Q: What does DFT (r2SCAN) give for NbMn2 (P63/mmc)?
A: The shear modulus is 99.8 GPa, the Young's modulus is 231 GPa, the Poisson ratio is 0.16, the density is 7.65 g/cm³, the hydrostatic bulk modulus is 112 GPa and the universal anisotropy index is 0.04.

Q: What does DFT (r2SCAN) give for the Mg-Ag-Sn compound MgAgSn (No. 216)?
A: The shear modulus is 25.0 GPa, the Young's modulus is 66.4 GPa, the Poisson ratio is 0.33, the density is 6.13 g/cm³, the hydrostatic bulk modulus is 64.5 GPa and the universal anisotropy index is 0.30.

Task: estimate the DFT (r2SCAN) result for the Ca-La-Ag-Sn compound Ca₂LaAg₂Sn₂ (No. 166).
Answer: shear modulus 31.8 GPa, Young's modulus 77.3 GPa, Poisson ratio 0.22, density 5.81 g/cm³, hydrostatic bulk modulus 42.0 GPa and universal anisotropy index 0.43

Task: estimate the r2SCAN+rVV10 result for lead vanadium oxide (PbV₂O₆) (No. 12).
Answer: shear modulus 33.0 GPa, Young's modulus 80.8 GPa, Poisson ratio 0.22, density 5.45 g/cm³, hydrostatic bulk modulus 35.9 GPa and universal anisotropy index 3.4
Experimentally, PbV2O6 (Pnma) has a density of 5.88 g/cm³. Experimentally, PbV2O6 (Pnma) has a bulk modulus of 86.1 GPa (synchrotron powder X-ray diffraction under pressure in neon).

Task: estimate the DFT (r2SCAN) result for the Sr-In-Sn compound SrIn₂Sn (No. 11).
Answer: shear modulus 11.9 GPa, Young's modulus 32.1 GPa, Poisson ratio 0.35, density 5.80 g/cm³, hydrostatic bulk modulus 35.3 GPa and universal anisotropy index 1.4

Q: What does DFT (r2SCAN) give for YZn13 (Fm-3c)?
A: The shear modulus is 42.9 GPa, the Young's modulus is 112 GPa, the Poisson ratio is 0.31, the density is 7.29 g/cm³, the hydrostatic bulk modulus is 96.2 GPa and the universal anisotropy index is 0.27.

Q: What does DFT (r2SCAN) give for beryllium sulfide (BeS) (No. 186)?
A: The shear modulus is 70.0 GPa, the Young's modulus is 169 GPa, the Poisson ratio is 0.21, the density is 2.36 g/cm³, the hydrostatic bulk modulus is 97.4 GPa and the universal anisotropy index is 0.08.
In experiments on BeS (F-43m), the bulk modulus is 105 GPa. In experiments on BeS (ZnS type, F-43m), the density is 2.36 g/cm³.

Q: What does r2SCAN+U give for MnGa₂AsO₈ (No. 65)?
A: The shear modulus is 114 GPa, the Young's modulus is 290 GPa, the Poisson ratio is 0.27, the density is 5.70 g/cm³, the hydrostatic bulk modulus is 202 GPa and the universal anisotropy index is 1.1.

Task: estimate the DFT (r2SCAN) result for the Mg-Zr-Pd-Au compound MgZrPdAu (No. 216).
Answer: shear modulus 31.3 GPa, Young's modulus 87.0 GPa, Poisson ratio 0.39, density 9.65 g/cm³, hydrostatic bulk modulus 130 GPa and universal anisotropy index 0.23

Q: What does DFT (r2SCAN) give for the La-Y-Mg compound La₆Y₅Mg (No. 71)?
A: The shear modulus is 18.1 GPa, the Young's modulus is 45.4 GPa, the Poisson ratio is 0.26, the density is 5.14 g/cm³, the hydrostatic bulk modulus is 30.8 GPa and the universal anisotropy index is 3.3.

Task: estimate the DFT (r2SCAN) result for Rb₂WO₂F₄ (No. 8).
Answer: shear modulus 15 GPa and Young's modulus 38 GPa

Task: estimate the r2SCAN+rVV10 result for C₆H₁₃CdNO₉ (No. 4).
Answer: shear modulus 10.0 GPa, Young's modulus 26.9 GPa, Poisson ratio 0.34, density 2.27 g/cm³, hydrostatic bulk modulus 28.0 GPa and universal anisotropy index 1.1

Q: What does r2SCAN+rVV10 give for ThGeTe (I4/mmm)?
A: The shear modulus is 49.0 GPa, the Young's modulus is 123 GPa, the Poisson ratio is 0.25, the density is 8.84 g/cm³, the hydrostatic bulk modulus is 82.4 GPa and the universal anisotropy index is 0.30.
When ThGeTe (tetragonal) is measured, the density is 8.97 g/cm³ (powder, X-ray density).

Task: estimate the DFT (r2SCAN) result for the Y-Ni-Ag compound YNi₄Ag (No. 216).
Answer: shear modulus 69.7 GPa, Young's modulus 181 GPa, Poisson ratio 0.30, density 8.62 g/cm³, hydrostatic bulk modulus 150 GPa and universal anisotropy index 0.05

Task: estimate the DFT (r2SCAN) result for nickel zinc aluminum arsenide (Ni₁₅Zn₁₂Al₂As₂) (No. 10).
Answer: shear modulus 43 GPa and Young's modulus 118 GPa

Q: What does DFT (r2SCAN) give for the Sr-Ca-Pd-In compound SrCaPd₂In₄ (No. 38)?
A: The shear modulus is 28.1 GPa, the Young's modulus is 72.9 GPa, the Poisson ratio is 0.30, the density is 7.02 g/cm³, the hydrostatic bulk modulus is 58.4 GPa and the universal anisotropy index is 0.67.